Simulation summary

Ga$_{3}$PAs$_{2}$ in I$\bar{4}$m2, tetragonal, -1.2% biaxial strain in the (001) plane / WC / atomic volume 21.9 A^3/atom
GeO$_{2}$ in Ibam, orthorhombic, at 6 GPa / r²SCAN+D3(BJ) / atomic volume 11.7 A^3/atom [measured: GeO2 (P42/mnm) at ambient pressure: volume 9.22 Å³/atom (diffraction)]
YGe in P21/m / PBEsol / atomic volume 22.0 A^3/atom
ScMg$_{1-x}$Al$_{x}$ (x = 0.267) in Pm$\bar{3}$m, cubic, statistically disordered mixed crystal / r2SCAN / atomic volume 22.0 A^3/atom
Au$_{3}$SnBi$_{3}$ in R$\bar{3}$, rhombohedral / r²SCAN+rVV10 / atomic volume 26.1 A^3/atom
PtAu$_{2}$Zn in P4/mmm, tetragonal / WC / atomic volume 15.8 A^3/atom
orthorhombic perovskite GdGaO$_{3}$ / r2SCAN / atomic volume 11.2 A^3/atom
NaUZrSe4 in Imma / r²SCAN+rVV10 / atomic volume 28.5 A^3/atom
Sc$_{2}$GeS$_{4}$ in C2/m, monoclinic / HSE06 / atomic volume 21.7 A^3/atom
FeRh$_{2}$Al$_{4}$ in I4/mmm, tetragonal / PBEsol / atomic volume 14.0 A^3/atom
Pd$_{3}$Hg$_{4}$ in P4/mmm, tetragonal / r²SCAN+rVV10 / atomic volume 19.0 A^3/atom
Sr$_{4}$PdAg$_{3}$ in R$\bar{3}$m, rhombohedral / r²SCAN+rVV10 / atomic volume 27.8 A^3/atom
SbGaBr$_{6}$ in R$\bar{3}$, rhombohedral / SevenNet-0 (machine-learned potential) / atomic volume 32.1 A^3/atom
Y$_{2}$ScSi$_{6}$ in P6/mmm, hexagonal / r2SCAN / atomic volume 18.4 A^3/atom
CuZnHgBSe$_{4}$ in I$\bar{4}$, tetragonal, +0.5% uniaxial strain along [100] / PBEsol / atomic volume 20.6 A^3/atom
C$_{14}$H$_{20}$MnN$_{2}$O$_{10}$ in P$\bar{1}$, triclinic / optB88-vdW / atomic volume 8.7 A^3/atom [measured: volume 9.37 Å³/atom (295 K, diffraction)]